Simulation summary

barium nickel vanadate in R3̄, No. 148
functional: r2SCAN+U
stiffness coefficient c15: 3.1 GPa

ScPd₃Al₂ in P4/mmm, No. 123
functional: r2SCAN
small-sphere absorption in water over the 400–700 nm range: 28 μm²/μm³
small-sphere absorption in water over the 700–1350 nm range: 4.8 μm²/μm³

ordered In₀.₂₅Ga₀.₅Al₀.₂₅As in Pm, No. 6, uniaxially strained by +1.5% along [100], zero transverse strain
functional: PBE0@PBE
theoretical E_g: 1.5 eV

CrCoIr₂ in Pmm2, No. 25
functional: r2SCAN
mean atomic volume: 13 Å³/atom

AgAsSe2 in R-3
functional: r2SCAN+rVV10 shifted to the HSE06 gap
n_⊥c (λ = 589 nm): 3.90
RI at 589 nm (along c): 3.32

C6H4Cl2O2 in P21/c
functional: r2SCAN+rVV10
hole mass along the a-axis: 2.8 m0

CsKUSe₄ in Cmcm, No. 63
functional: r2SCAN+rVV10
zz component of the Cs electric-field-gradient tensor in its principal axis system: 0.77 ×10²¹ V/m²
asymmetry parameter of the electric field gradient at Cs: 0.88
Cs quadrupolar coupling magnitude: 0.064 MHz
highest Cs NQR frequency: 0.013 MHz
zz component of the K electric-field-gradient tensor in its principal axis system: -0.154 ×10²¹ V/m²
asymmetry parameter of the electric field gradient at K: 0.69

defect chalcopyrite manganese selenogallate
functional: GW (G0W0@r2SCAN)
theoretical lowest direct bandgap: 3.05 eV
theoretical band gap with SOC: 2.97 eV
VBM quasiparticle weight Z: 0.75
quasiparticle weight at the conduction band minimum: 0.77
expt.: band gap = 2.67 eV (defective chalcopyrite, single crystal, 0 K, temperature-dependent optical absorption)